Experimental results

formula, source, cell volume
"NaAl11O17 (β alumina, P63/mmc, 58 atoms per cell, nonstoichiometric, 29% excess soda)", lab-measured, "610.6 Å³, or 10.53 Å³ per atom"
"YbBr3 (FeCl3 type, R-3, hexagonal axes, 24 atoms per cell)", lab-measured, "806.8 Å³, or 33.61 Å³ per atom"
"Zr2AlSb3 (P-4m2, Z = 1, 295 K, powder X-ray diffraction)", lab-measured, "133.8 Å³, or 22.31 Å³ per atom"
"LaTe (Fm-3m, 8 atoms per cell, diffraction)", lab-measured, "263.3 Å³, or 32.91 Å³ per atom"
"MnHg (Pm-3m, Z = 1, diffraction)", lab-measured, "36.43 Å³, or 18.21 Å³ per atom"
"YRh2Si2 (I4/mmm, 10 atoms per cell, powder, X-ray diffraction)", lab-measured, "159.8 Å³, or 15.98 Å³ per atom"
"BeO (P63mc, Z = 2, diffraction)", lab-measured, "27.61 Å³, or 6.90 Å³ per atom"
"NaAl6Fe3Si6B3H3O30F (R3m, hexagonal axes, Z = 3, diffraction)", lab-measured, "1568 Å³, or 9.86 Å³ per atom"
"LiPH2O4 (Pna21, 32 atoms per cell, diffraction)", lab-measured, "329.4 Å³, or 10.29 Å³ per atom"
"RbMnO4 (Pnma, Z = 4, diffraction)", lab-measured, "418.2 Å³, or 17.42 Å³ per atom"
"NpSb (rocksalt, Fm-3m, Z = 4, arc-melted)", lab-measured, "244 Å³, or 30.50 Å³ per atom"
"LiAg2P3H2O10 (P-1, 36 atoms per cell, diffraction)", lab-measured, "430.8 Å³, or 11.97 Å³ per atom"